First-principles data

Calculations on tetragonal Ga8InMg2 [P4/mmm] with r2SCAN yield a ⟨q_Bader⟩(Mg) of 1.58 e, a ⟨q_Bader⟩(In) of 0.25 e and a ⟨q_Bader⟩(Ga) of -0.43 e.
With r2SCAN, we obtain for trigonal AuNi2Se3 [P-3m1] a DOS at the Fermi level (SOC included) of 0.26 per eV per atom.
Calculations on orthorhombic CdTbCsSe3 [Cmcm] with optB86b-vdW yield an enthalpy of formation of -1.4 eV atom⁻¹.
With r2SCAN+rVV10, we obtain for cubic Sn4Pd4CoZr4 [P-43m] a net spin moment of 0.0 μB/atom.
With r2SCAN + spin-orbit coupling, we obtain for K2MgO2 [Ibam] a spin splitting ΔEVB of 0.00 meV, a spin-splitting parameter α of the valence band of 0.00 eV Å, a SOC-induced conduction-band spin splitting of 0.00 meV and a spin-splitting strength α in the conduction band of 0.00 eV Å.
Calculations on trigonal GaCuSe2 [P3m1] with r2SCAN yield a vibrational free energy at 50 K of 26 meV/atom, a vibrational free energy at 100 K of 21 meV/atom, a vibrational free energy at 298 K of -36 meV/atom, a vibrational free energy at 600 K of -183 meV/atom and a vibrational free energy at 1000 K of -438 meV/atom.
With r2SCAN + spin-orbit coupling, we obtain for valence-band holes in tetragonal CdSiN2 [I-42d] a maximum power factor divided by relaxation time at 300 K of 24 ×10¹⁰ W/(m K² s), a maximum power factor divided by relaxation time at 600 K of 59 ×10¹⁰ W/(m K² s) and a maximum power factor divided by relaxation time at 900 K of 78 ×10¹⁰ W/(m K² s).
With r2SCAN+U, we obtain for orthorhombic NiBe4O5 [Cmc2_1] an enthalpy of formation of -2.7 eV atom⁻¹.
With r2SCAN, we obtain for a (111) slab of orthorhombic CaSrSi3 [Cmcm] a surface energy per unit area of 0.6 J m-2.
With r2SCAN, we obtain for orthorhombic Zn2PdTi3 [Pmmm] a compression modulus of 129 GPa.
With r2SCAN, we obtain for La7Pd17P12 [C2/m] (remark: metallic, and in good metals electrons carry most of the heat) a ratio of bulk to shear moduli (K/G) of 2.69, a compressional wave velocity of 4.93 km/s, a shear sound velocity of 2.46 km/s, a Debye sound velocity vD of 2.76 km/s, a characteristic Debye temperature Θ of 314 K and a κ_min of 0.80 W m-1 K-1.
With r2SCAN+rVV10, we obtain for triclinic C30H36Cl4Mn2N6 [P-1] an effective density of states in the valence band at 300 K of 7.2e+20 cm^-3, a spacing between the uppermost valence band and the next one of like spin of 0.00 eV and a depth of the opposite-spin valence-band top below the VBM of 1.92 eV.
With r2SCAN+rVV10, we obtain for tetragonal Mn2GeSe4 [I-4] an elastic modulus c11 of 58.5 GPa, an elastic modulus c12 of 40.0 GPa, an elastic modulus c13 of 28.0 GPa, an elastic modulus c33 of 48.7 GPa, an elastic modulus c44 of 22.1 GPa and an elastic modulus c66 of 31.3 GPa.
With r2SCAN, we obtain for monoclinic Rh2CoK3Se6 [C2/m] an EFG tensor eigenvalue Vzz for Co of 0.59 ×10²¹ V/m², an EFG asymmetry parameter η at the Co site of 0.14, a modulus of the cobalt nuclear quadrupole coupling e²Qq/h of 6.01 MHz, a highest Co NQR frequency of 1.29 MHz, an EFG tensor eigenvalue Vzz for Rh of 1.76 ×10²¹ V/m² and an EFG asymmetry parameter η at the Rh site of 0.03.
Calculations on triclinic GaS2 [P-1] with rVV10 (remark: doubtful: it relaxed to a cell whose proportions differ from the given one's by over 8%) yield a CBM effective mass of 0.37 m0.
With r2SCAN+rVV10, we obtain for I-phase MoCu2S4 a mean atomic volume of 21 Å³ per atom.
With optPBE-vdW, we obtain for ZrPtSi [Pnma] a calculated energy gap between occupied and unoccupied states of 0.000 eV.
Calculations on tetragonal ordered In0.5Al0.5Sn [P4/mmm] with PET-MAD-S 1.6 (machine-learned potential) yield a lowest ω_opt(Γ) (< 0 if imaginary) of 15.53 1/cm.
With r2SCAN, we obtain for hexagonal AlCdGd3S7 [P6_3] (at 300 K) a phonon frequency below which 50% of the heat is carried of 33 1/cm and a phonon frequency below which 90% of the heat is carried of 82 1/cm.
Calculations on tetragonal Co4Mn3Ge [I4/mmm] with r2SCAN yield a mean atomic volume of 11 Å³ per atom.
Calculations on orthorhombic SnAlCuS4 [Imma] with r2SCAN yield a ⟨q_Bader⟩(Cu) of 0.59 e, a ⟨q_Bader⟩(Al) of 2.35 e, a ⟨q_Bader⟩(Sn) of 1.69 e and a ⟨q_Bader⟩(S) of -1.16 e.
With r2SCAN, we obtain for BaLa4Ti4O15 [P-3c1] a ρ of 6.27 g cm⁻³, a decomposition energy (negative if stable) of 20 meV/atom and an E_coh of 6.88 eV atom⁻¹.
With r2SCAN, we obtain for hexagonal ZnMgY [P6_3/mmc] a C_abs/V of a small sphere in water (400–700 nm) of 16 μm²/μm³ and a C_abs/V of a small sphere in water (700–1350 nm) of 9.5 μm²/μm³.
Calculations on trigonal Cr2HoKO8 [P-3m1] with r2SCAN shifted to the HSE06 gap (remark: 4f levels left out) yield an optical absorption edge at 1 μm⁻¹ (direct transitions only) of 4.12 eV, a calculated onset energy in excess of the band gap Eg of 0.13 eV, an optical absorption edge at 10 μm⁻¹ (direct transitions only) of 4.18 eV, a coefficient of direct absorption for 589 nm light of 0.00 per μm and a maximum theoretical PV efficiency for a 0.5-micrometer-thick absorber (direct absorption only) of 0.0 %.
Calculations on monoclinic Ir4Rh3Fe [C2/m] with r2SCAN yield a maximum integrated spin magnetization within an atomic sphere of 3.29 μB.
With r2SCAN+rVV10, we obtain for amorphous 55.1SnO2-25.4In2O3-19.6Ga2O3 (mol%) (remark: a learned potential made the glass; this method failed its lab check; its conductivities tend to be low) a κAF at 600 K of 0.931 W m-1 K-1.
Calculations on monoclinic MoTl2Br4Cl2 [C2/m] with r2SCAN+U+rVV10 yield an enthalpy of formation of -1.0 eV atom⁻¹.
Experiment gives ScRu (Pm-3m) a formation enthalpy of -89 kJ/mol (powder, direct synthesis calorimetry). With rVV10, we obtain for B2 ScRu [Pm-3m] an enthalpy of formation of -0.6 eV atom⁻¹.
Calculations on orthorhombic CoScH3 [Cmcm] with r2SCAN yield a calculated energy gap of 0.2 eV.
Calculations on TiN on an AlGaAs2(001) substrate with r2SCAN with HSE06 band edges (remark: this method failed a lab check: a barrier's change between two contacts on one III–V crystal; this method failed a lab check: a barrier's change between two nitrides or other such compounds on Si or Ge) yield a Schottky barrier Φn of 1.10 eV and a Schottky barrier Φp of 0.64 eV.
With r2SCAN, we obtain for a (110) slab of tetragonal In2Rh [P4/mmm] (outermost layer a half layer of In, subsurface Rh) a tensile surface stress τ averaged over in-plane directions of -0.2 N/m.
Calculations on the hexagonal close-packed Os(0001)/orthorhombic ScAlO3(100) interface with r2SCAN+rVV10 (remark: this method failed a lab check: work of separation) yield a work of separation per unit area of 1.68 J m-2.